## Sc5GaN6 (P2/m, monoclinic)
rMS-RPBEl results
average electron effective mass: 0.27 m₀

## LaSc2Ag2 (P4/mbm)
r2SCAN results
plasma frequency: 3.27 eV
Fermi velocity vF (rms): 3.78 ×10⁵ m/s
ρ0λ product: 20.2 ×10⁻¹⁶ Ω m²
ωp,min: 2.60 eV
maximum plasma frequency: 4.29 eV
ρλ product along the best axis: 13.4 ×10⁻¹⁶ Ω m²

## Ti2TaRu (P4/mmm, tetragonal)
r2SCAN results
per-atom electron population of the occupied Ti(3d) states: 2.8
occupied Ti 3d band center relative to the Fermi level: -1.91 eV
per-atom electron population of the occupied Ta(5d) states: 4.1
occupied Ta 5d band center relative to the Fermi level: -1.74 eV
per-atom electron population of the occupied Ru(4d) states: 7.4
occupied Ru 4d band center relative to the Fermi level: -2.79 eV

## CrNi5Rh6 (Cmmm, orthorhombic)
r2SCAN results
electronic density of states at the Fermi level N(EF): 0.96 per eV per atom

## Mn2Ga (I4/mmm, tetragonal)
r2SCAN results
net spin moment: 0.00 μB/atom
expt.: Mn2Ga (D022, I4/mmm): saturation moment per atom = 0.47 μB

## Ca3Pd4In2 (C2/m)
r2SCAN results
imaginary part of the interband dielectric function at 0.5 eV: 67
imaginary part of the interband dielectric function at 0.75 eV: 43
imaginary part of the interband dielectric function at 1 eV: 20
imaginary part of the interband dielectric function at 1.25 eV: 10
imaginary part of the interband dielectric function at 1.5 eV: 7.0
imaginary part of the interband dielectric function at 2 eV: 7.1

## NaBaMgGaSe4 (I-4)
r2SCAN results
net spin moment: 0.00 μB/atom

## SrZn2N2 (P-3m1, trigonal)
r2SCAN results
E_form: -0.43 eV atom⁻¹

## NaAuF4 (I4/mcm)
r2SCAN results
mass density: 5.977 g/cm^3
mean nearest-neighbour distance: 2.018 angstrom
lattice parameter a: 5.614 angstrom
unit-cell parameter c: 10.44 angstrom
mean interatomic distance between gold and its 4 nearest neighbouring atoms: 1.938 angstrom
expt.: density = 5.88 g/cm³ (KBrF4 type, powder, X-ray density), a = 5.64, c = 10.49 Å (powder diffraction)

## Mg2Be2S3Te (Pmmm, orthorhombic)
PBEsol results
E_form: -0.73 eV atom⁻¹

## CaEuU2O8 (R-3m)
r2SCAN results
Eu-site μ_spin magnitude (incl. SOC): 6.23 μ_B
U-site μ_spin magnitude (incl. SOC): 0.26 μ_B
total spin magnetic moment with spin-orbit coupling: 6.91 μB per formula unit

## As2SnSe5 (P1, triclinic), keeping the Sb2SnSe5 lattice
PET-OMAD-S+D3(BJ) (machine-learned potential) results
frequency of the lowest Γ-point optical mode (negative values denote imaginary frequencies): 35.30 1/cm

## LiSbO3 (Pnna)
r2SCAN results
E_form: -1.85 eV atom⁻¹

## ScTiFeSi2 (C2/m, monoclinic)
r2SCAN results
computed E_gap: 0.00 eV

## AgCuMgSnTe4 (I-4, tetragonal)
r2SCAN+D3(BJ)-ATM results
volume per atom: 31.3 A^3/atom

## Pb3SnTeSSe2 (C2/m, monoclinic)
SOGGA results
remark: doubtful: it includes the strain energy of another functional's geometry
E_form: -0.42 eV atom⁻¹

## In2S3 (Pbcn, orthorhombic)
GW (G0W0@r2SCAN) results
computed E_gap: 1.34 eV
expt.: In2S3 (I41/amd): band gap = 2.1 eV

## La3MnO6 (Cmc2_1, orthorhombic)
r2SCAN+U results
electron effective mass mn* (density of states): 11 m₀
effective density of states in the conduction band at 300 K: 8.9e+20 cm^-3
energy separation to the next conduction band of the same spin: 0.04 eV
separation between the spin-up and spin-down conduction band minima: 2.03 eV
mh: 23 m₀
hole density-of-states effective mass: 9.9 m₀

## Mn2FeSbO6 (P21/c)
r2SCAN+U results
E_above_hull: 40 meV atom⁻¹
mass density: 5.88 g/cm^3
ΔHf (incl. SOC): -1.825 eV atom⁻¹
expt.: Mn2FeSbO6 (ilmenite type, R-3): density = 5.63 g/cm³

## Ni5AlTe2 (I4/mmm, tetragonal)
r2SCAN+rVV10 results
net spin moment: 0.00 μB/atom

## Pd2Ag4Au3 (C2/m)
r2SCAN results
elastic tensor component C11: 183 GPa
elastic tensor component C12: 119 GPa
elastic tensor component C13: 103 GPa
elastic tensor component C22: 166 GPa
elastic tensor component C23: 126 GPa
elastic tensor component C33: 182 GPa

## Sr2GeS4 (P21/m)
LDA results
computed E_gap: 1.87 eV

## ordered Cd0.5Zn0.5O (Pna2_1, orthorhombic), native O interstitial
r2SCAN with HSE06 band edges results
ZPL of the conduction-band-to-defect transition (initial charge state +1): 0.84 eV
mean phonon energy ħω for electron capture at q = +1: 91 meV
classical barrier for nonradiative electron capture in the +1 charge state: 0.00 eV

## YCoRh2B (P4/mmm, tetragonal)
r2SCAN results
net spin moment: 0.20 μB/atom